Computed values

## Cu (copper) (Fm-3m)
r2SCAN results
c44: 91.49 GPa
Drude plasma energy ħω_p averaged over directions: 9.251 eV
(ρλ)_avg over directions: 6.583 10⁻¹⁶ Ω m²
polycrystalline Poisson's ratio ν (Hill average): 0.342
longitudinal acoustic velocity (polycrystalline average): 5.096 km s⁻¹
shear sound speed (polycrystalline): 2.498 km s⁻¹
experimental value: C44 = 75 GPa (from elastic measurements), plasma energy = 9.3 eV (optical constants), Poisson's ratio = 0.35 (fcc), longitudinal speed of sound = 4560 m/s, transverse speed of sound = 2325 m/s (293 K)

## Ni4PtGe (P-6m2)
MACE-MPA-0 (machine-learned potential) results
c44: 16.18 GPa
polycrystalline Poisson's ratio ν (Hill average): 0.418
longitudinal acoustic velocity (polycrystalline average): 4.573 km s⁻¹
shear sound speed (polycrystalline): 1.719 km s⁻¹
ΘD (elastic): 250.6 K

## TiWMoAl5 (P4/mmm)
PET-OMat-S (machine-learned potential) results
c44: 75.88 GPa
polycrystalline Poisson's ratio ν (Hill average): 0.337

## TiSiC2 (P3m1)
PET-MAD-S 1.6 (machine-learned potential) results
c44: 94.06 GPa
polycrystalline Poisson's ratio ν (Hill average): 0.280
longitudinal acoustic velocity (polycrystalline average): 9.482 km s⁻¹
shear sound speed (polycrystalline): 5.240 km s⁻¹
ΘD (elastic): 765.3 K

## In3Ga2As3Sb2 (R3m)
PBEsol results
c44: 23.14 GPa
polycrystalline Poisson's ratio ν (Hill average): 0.291
empirical-model Hv: 3.872 GPa
longitudinal acoustic velocity (polycrystalline average): 3.953 km s⁻¹
shear sound speed (polycrystalline): 2.148 km s⁻¹
ΘD (elastic): 233.7 K

## HfSiC2 (R3m)
PET-OMAD-S (machine-learned potential) results
remark: doubtful: the cell is unstable against strain in DFT
c44: 21.19 GPa
polycrystalline Poisson's ratio ν (Hill average): 0.353

## delafossite CuAlO2 (R-3m), at 8 GPa
PET-OMAD-S (machine-learned potential) results
c44: 27.88 GPa
polycrystalline Poisson's ratio ν (Hill average): 0.336

## tetragonal strontium molybdate(VI)
PET-OMAD-S (machine-learned potential) results
c44: 32.93 GPa
max. Γ phonon freq. (computed cell): 871.6 cm⁻¹
polycrystalline Poisson's ratio ν (Hill average): 0.298
longitudinal acoustic velocity (polycrystalline average): 4.853 km s⁻¹
shear sound speed (polycrystalline): 2.603 km s⁻¹
ΘD (elastic): 356.1 K
experimental value: C44 = 34.9 GPa (ultrasound velocities), Poisson's ratio = 0.278 (298 K, Hill average from single-crystal elastic constants, ultrasonic pulse), longitudinal speed of sound = 5.079 km/s (Hill average from single-crystal elastic constants, ultrasonic pulse), transverse speed of sound = 2.712 km/s (Hill average from single-crystal elastic constants, ultrasonic pulse), Debye temperature = 252 K (scheelite, from elastic constants)

## RuWMo2 (Fm-3m)
PBEsol results
c44: 116.1 GPa
Drude plasma energy ħω_p averaged over directions: 7.400 eV
(ρλ)_avg over directions: 4.888 10⁻¹⁶ Ω m²
polycrystalline Poisson's ratio ν (Hill average): 0.356
longitudinal acoustic velocity (polycrystalline average): 5.662 km s⁻¹
shear sound speed (polycrystalline): 2.679 km s⁻¹

## rocksalt magnesium selenide
PBEsol results
c44: 43.14 GPa
polycrystalline Poisson's ratio ν (Hill average): 0.223
longitudinal acoustic velocity (polycrystalline average): 5.427 km s⁻¹
shear sound speed (polycrystalline): 3.241 km s⁻¹
ΘD (elastic): 392.1 K

## Fe4Sb2TeSe (P-6m2), SL with (m, n) = (1, 1)
MACE-MPA-0 (machine-learned potential) results
c44: 48.17 GPa
polycrystalline Poisson's ratio ν (Hill average): 0.266
longitudinal acoustic velocity (polycrystalline average): 3.938 km s⁻¹
shear sound speed (polycrystalline): 2.225 km s⁻¹
ΘD (elastic): 285.9 K

## θ-TaN (P-6m2)
PET-OMAD-S (machine-learned potential) results
c44: 184.1 GPa
polycrystalline Poisson's ratio ν (Hill average): 0.239
longitudinal acoustic velocity (polycrystalline average): 6.178 km s⁻¹
shear sound speed (polycrystalline): 3.620 km s⁻¹
ΘD (elastic): 543.4 K

## YTiSn (P4/nmm)
PBEsol results
c44: 39.41 GPa
Drude plasma energy ħω_p averaged over directions: 2.426 eV
bare in-plane plasma frequency ωp,ab: 2.720 eV
ħω_p,c: 1.692 eV
(ρλ)_avg over directions: 20.24 10⁻¹⁶ Ω m²
ab-plane ρ × λ: 16.16 10⁻¹⁶ Ω m²

## Nb3CN (R3m)
PET-OMat-S (machine-learned potential) results
c44: 84.11 GPa
polycrystalline Poisson's ratio ν (Hill average): 0.325
longitudinal acoustic velocity (polycrystalline average): 6.845 km s⁻¹
shear sound speed (polycrystalline): 3.486 km s⁻¹
ΘD (elastic): 494.6 K

## anatase titanium(IV) oxide (I41/amd), at a pressure of 5 GPa
PET-OMAD-S (machine-learned potential) results
c44: 39.37 GPa
polycrystalline Poisson's ratio ν (Hill average): 0.369
longitudinal acoustic velocity (polycrystalline average): 8.236 km s⁻¹
shear sound speed (polycrystalline): 3.755 km s⁻¹
ΘD (elastic): 566.7 K
experimental value: TiO2 (phase not stated) at ambient pressure: transverse speed of sound = 5.13 km/s (298 K); TiO2 (rutile, P42/mnm) at ambient pressure: Poisson's ratio = 0.28, longitudinal speed of sound = 9.262 km/s (single crystal, 298 K, Hill average from single-crystal constants, ultrasonic pulse), Debye temperature = 781 K (from elastic constants, averaged acoustic velocities)

## TiWPtCu (P4mm)
PET-OMAD-S (machine-learned potential) results
remark: doubtful: the cell is unstable against strain in DFT
c44: 105.2 GPa
polycrystalline Poisson's ratio ν (Hill average): 0.375

## PbCdTe2 (P3m1)
PBE results
c44: -7.86 GPa

## TaNbN2 (P-6m2)
MACE-MPA-0 (machine-learned potential) results
c44: 124.2 GPa
polycrystalline Poisson's ratio ν (Hill average): 0.311
longitudinal acoustic velocity (polycrystalline average): 7.444 km s⁻¹
shear sound speed (polycrystalline): 3.898 km s⁻¹
ΘD (elastic): 585.2 K

## Nb2RuC (P63/mmc)
MACE-MPA-0 (machine-learned potential) results
c44: 48.81 GPa
polycrystalline Poisson's ratio ν (Hill average): 0.360
longitudinal acoustic velocity (polycrystalline average): 5.968 km s⁻¹
shear sound speed (polycrystalline): 2.794 km s⁻¹
ΘD (elastic): 387.6 K

## Cu2O (red copper oxide) (Pn-3m)
PBEsol results
c44: 4.76 GPa
polycrystalline Poisson's ratio ν (Hill average): 0.478
longitudinal acoustic velocity (polycrystalline average): 4.686 km s⁻¹
shear sound speed (polycrystalline): 0.954 km s⁻¹
ΘD (elastic): 139.3 K
experimental value: C44 = 10.9 GPa (cubic), Poisson's ratio = 0.453 (Cu2O type, 293 K, Hill average from single-crystal elastic constants, ultrasonic pulse), longitudinal speed of sound = 4.5 km/s (single crystal), Debye temperature = 181 K (from elastic constants)

## LaZn (Pm-3m)
PBE results
c44: 34.13 GPa
polycrystalline Poisson's ratio ν (Hill average): 0.271
longitudinal acoustic velocity (polycrystalline average): 3.572 km s⁻¹
shear sound speed (polycrystalline): 2.001 km s⁻¹
ΘD (elastic): 221.7 K

## AgAl (I41/amd)
PET-OMAD-S (machine-learned potential) results
c44: 13.53 GPa
polycrystalline Poisson's ratio ν (Hill average): 0.403
longitudinal acoustic velocity (polycrystalline average): 4.261 km s⁻¹
shear sound speed (polycrystalline): 1.716 km s⁻¹
ΘD (elastic): 229.0 K

## CsCl-type YMg
PBEsol results
c44: 40.44 GPa
polycrystalline Poisson's ratio ν (Hill average): 0.286
experimental value: C44 = 39 GPa

## ordered Ta0.5Nb0.5C (P-6m2)
PET-OMat-S (machine-learned potential) results
c44: 59.74 GPa

## alpha-germanium(II) telluride, biaxially strained by -2% in the (0001) plane
PBEsol results
c44: 47.60 GPa
ΔE vs. the undeformed cell: 6.990 meV/atom
mean in-plane normal stress in the tension-positive convention: -2.168 GPa
polycrystalline Poisson's ratio ν (Hill average): 0.199
longitudinal acoustic velocity (polycrystalline average): 3.754 km s⁻¹
shear sound speed (polycrystalline): 2.302 km s⁻¹
experimental value: unstrained GeTe (R3m): longitudinal speed of sound = 3.3 km/s (polycrystal, resonant ultrasound spectroscopy), transverse speed of sound = 1.8 km/s (polycrystal, resonant ultrasound spectroscopy); unstrained GeTe (rhombohedral, R3m): Poisson's ratio = 0.25 (ceramic, 300 K, derived from ultrasonic sound velocities)

## ZrSiSe (zirconium silicon selenide) (P4/nmm)
PBEsol results
c44: 88.57 GPa
polycrystalline Poisson's ratio ν (Hill average): 0.217
longitudinal acoustic velocity (polycrystalline average): 6.092 km s⁻¹
shear sound speed (polycrystalline): 3.663 km s⁻¹
ΘD (elastic): 459.8 K

## TiRu3Al2 (P-3m1)
PET-OMAD-S (machine-learned potential) results
c44: 87.86 GPa
polycrystalline Poisson's ratio ν (Hill average): 0.300
longitudinal acoustic velocity (polycrystalline average): 6.266 km s⁻¹
shear sound speed (polycrystalline): 3.348 km s⁻¹
ΘD (elastic): 467.9 K

## rutile-type iridium(IV) oxide
PET-OMAD-S (machine-learned potential) results
c44: 113.8 GPa
polycrystalline Poisson's ratio ν (Hill average): 0.343

## matlockite-type BaFBr (P4/nmm)
PET-OMAD-S (machine-learned potential) results
c44: 17.94 GPa
polycrystalline Poisson's ratio ν (Hill average): 0.310
longitudinal acoustic velocity (polycrystalline average): 3.440 km s⁻¹
shear sound speed (polycrystalline): 1.805 km s⁻¹
ΘD (elastic): 206.5 K
experimental value: C44 = 20.9 GPa (sound velocities)

## ScAu2Al (Fm-3m)
PBEsol results
c44: 37.20 GPa
polycrystalline Poisson's ratio ν (Hill average): 0.408
longitudinal acoustic velocity (polycrystalline average): 3.843 km s⁻¹
shear sound speed (polycrystalline): 1.512 km s⁻¹
ΘD (elastic): 197.6 K

## zincblende boron monophosphide, at a pressure of 20 GPa
PBEsol results
c44: 220.0 GPa
polycrystalline Poisson's ratio ν (Hill average): 0.194
longitudinal acoustic velocity (polycrystalline average): 12.12 km s⁻¹
shear sound speed (polycrystalline): 7.465 km s⁻¹
ΘD (elastic): 1121 K
experimental value: BP (F-43m) at ambient pressure: Poisson's ratio = 0.19, Debye temperature = 985 K; BP (zincblende, F-43m) at ambient pressure: C44 = 160 GPa (298 K, Brillouin scattering)

## tetragonal LaC2 (I4/mmm)
PET-OMat-S (machine-learned potential) results
c44: 7.89 GPa
polycrystalline Poisson's ratio ν (Hill average): 0.348